DFT results

formula, symmetry, case, theory, calculated E_g [eV], lab value
Rb2PbNpO6, "Fm-3m, No. 225", -, hybrid DFT (HSE06), 2.45, -
SrBi2Nb2O9, "Cmc21, No. 36", -, DFT (r2SCAN), 2.80, "band gap = 3.43 eV (powder, UV-visible absorption edge)"
K2UO4, "I4/mmm, No. 139", -, DFT (r2SCAN), 2.24, -
Hg3VS2F6, C2/m, -, r²SCAN+U+rVV10, 1.31, -
Y3CuS2, "Immm, No. 71", -, hybrid DFT (HSE06), 0.00, -
InAl2BN4, P-42m, at 5 GPa, r²SCAN50, 6.40, -
ordered Ge1.5Si1.5C4, "R3m, No. 160", -, MS0, 1.07, -
BaGa2Se4, "Cccm, No. 66", -, hybrid DFT (HSE06), 2.86, -
Bi2FeGaO6, "P1, No. 1", -, DFT (r2SCAN), 2.16, -
Al32C, "P-43m, No. 215", spin-unpolarized, DFT (r2SCAN), 0.00, -
TaNi6In, "P4/mmm, No. 123", -, r²SCAN+rVV10, 0.00, -
Ta4Rh5Ga, Pmmm, -, DFT (r2SCAN), 0.00, -
1T-VSe2, "P-3m1, No. 164", at 0.5 GPa, AM05+SOC, 0.00, -
LaAg2Zn2(1 0 0) slab, "I4/mmm, No. 139", 8.5-Å-thick slab, hybrid DFT (HSE06), 0.00, -
ReSnTeS2Se, "Cm, No. 8", -, DFT (LDA), 0.00, -
PtNi3O6, "R3, No. 146", -, TM, 0.35, -